Calculated properties

formula	space group	functional	remark	result	experiment
LaTlGeS₄	P2₁/m, no. 11	HSE06	-	computed direct band gap 3.05 eV; computed band gap including spin-orbit coupling 2.84 eV; computed direct gap E_g,dir with spin-orbit coupling included 2.99 eV	-
SnZnRb₂	Cmcm, no. 63	HSE06	-	computed direct band gap 0.98 eV; computed band gap including spin-orbit coupling 0.84 eV; computed direct gap E_g,dir with spin-orbit coupling included 0.99 eV	-
SiN₂	Pa-3, no. 205	GW (G0W0@r2SCAN)	-	computed direct band gap 7.88 eV; quasiparticle weight at the valence band maximum 0.82; quasi-particle pole strength at the conduction band bottom 0.84	-
CsK2NpO4	C2/m	HSE06	-	computed direct band gap 2.81 eV	-
HfTi2O6	C2/m	HSE06	-	computed direct band gap 4.89 eV; computed band gap including spin-orbit coupling 4.69 eV	-
ZnRb₂Br₄	P2₁/c, no. 14	HSE06	-	computed direct band gap 5.07 eV; computed band gap including spin-orbit coupling 4.98 eV	-
Cd₃CaO₄	Cmmm, no. 65	HSE06	-	computed direct band gap 1.59 eV; density ρ 6.95 g/cm³; E_hull (compound itself excluded from the hull) 3 meV atom⁻¹	-
RhEuTeO₆	P-31c, no. 163	HSE06	-	computed direct band gap 1.54 eV	-
FrYbS2	R-3m	HSE06	-	computed direct band gap 2.38 eV	-
WO₃	P6cc, no. 184	HSE06	-	computed direct band gap 3.14 eV; density ρ 6.76 g/cm³; E_hull (compound itself excluded from the hull) 9 meV atom⁻¹	WO3 (P21/c): smallest direct gap = 3.5 eV (direct optical gap, photoelectrochemical), density = 7.16 g/cm³ (specific gravity)
Ca3Al2Sb4	C2/c	HSE06	-	computed direct band gap 1.02 eV; computed band gap including spin-orbit coupling 0.81 eV; computed direct gap E_g,dir with spin-orbit coupling included 0.93 eV	-
Ti₂ScAg₂S₆	P-31m, no. 162	HSE06	-	computed direct band gap 0.50 eV	-
FeCN₂	P6₃/mmc, no. 194	HSE06	-	computed direct band gap 3.08 eV	-
InRbS₂	I4/mcm, no. 140	HSE06	-	computed direct band gap 3.28 eV; computed band gap including spin-orbit coupling 3.25 eV	-
Bi3W2SbO12	P1	HSE06	-	computed direct band gap 2.96 eV	-
VRhTlCl₆	P312, no. 149	HSE06	-	computed direct band gap 1.82 eV; computed band gap including spin-orbit coupling 1.65 eV	-
CoScB₂O₆	R-3, no. 148	HSE06	-	computed direct band gap 4.28 eV	-
TiMnN₂	Pna2₁, no. 33	HSE06	-	computed direct band gap 2.70 eV	-
CH₆Br₃MnP	P1, no. 1	r2SCAN+rVV10	-	computed direct band gap 3.23 eV	-
SrO₂H₂	Pnma, no. 62	HSE06	-	computed direct band gap 6.16 eV	-
HgBa₂B₂S₆	C2/m, no. 12	HSE06	-	computed direct band gap 1.31 eV; computed band gap including spin-orbit coupling 1.17 eV; computed direct gap E_g,dir with spin-orbit coupling included 1.30 eV	-
NpTb₃Cs₃S₈	R-3m, no. 166	r2SCAN+rVV10	4f levels left out	computed direct band gap 1.12 eV; computed band gap including spin-orbit coupling 1.27 eV	-
KAlH4	P4/mmm	HSE06	-	computed direct band gap 3.87 eV	-
ordered MgTe₀.₈S₀.₂	I-4m2, no. 119	HSE06	-	computed direct band gap 3.06 eV	-
Cs3Ca2CdCl9	P-3m1	HSE06	-	computed direct band gap 6.07 eV; computed band gap including spin-orbit coupling 5.90 eV	-
NpNaCs₂F₆	Fm-3m, no. 225	HSE06	-	computed direct band gap 2.93 eV	-
ZrGeTe₄	Cmc2₁, no. 36	HSE06, corrected for spin-orbit coupling	-	computed direct band gap 0.90 eV	-
Rh₂Cs₃Cl₉	P6₃/mmc, no. 194	HSE06	-	computed direct band gap 3.11 eV	-
MoAl₂MgTe₂S₄	R3m, no. 160	HSE06	-	computed direct band gap 1.26 eV; computed band gap including spin-orbit coupling 1.03 eV	-
Ag2Mo2O7	P-1	r2SCAN	-	computed direct band gap 1.80 eV	smallest direct gap = 2.71 eV (diffuse reflectance)
BiHgBaK	F-43m, no. 216	HSE06	-	computed direct band gap 1.34 eV; computed band gap including spin-orbit coupling 0.74 eV; computed direct gap E_g,dir with spin-orbit coupling included 0.76 eV	-
NbPrNaKO₅	P4/nmm, no. 129	r2SCAN	4f levels left out	computed direct band gap 3.78 eV	-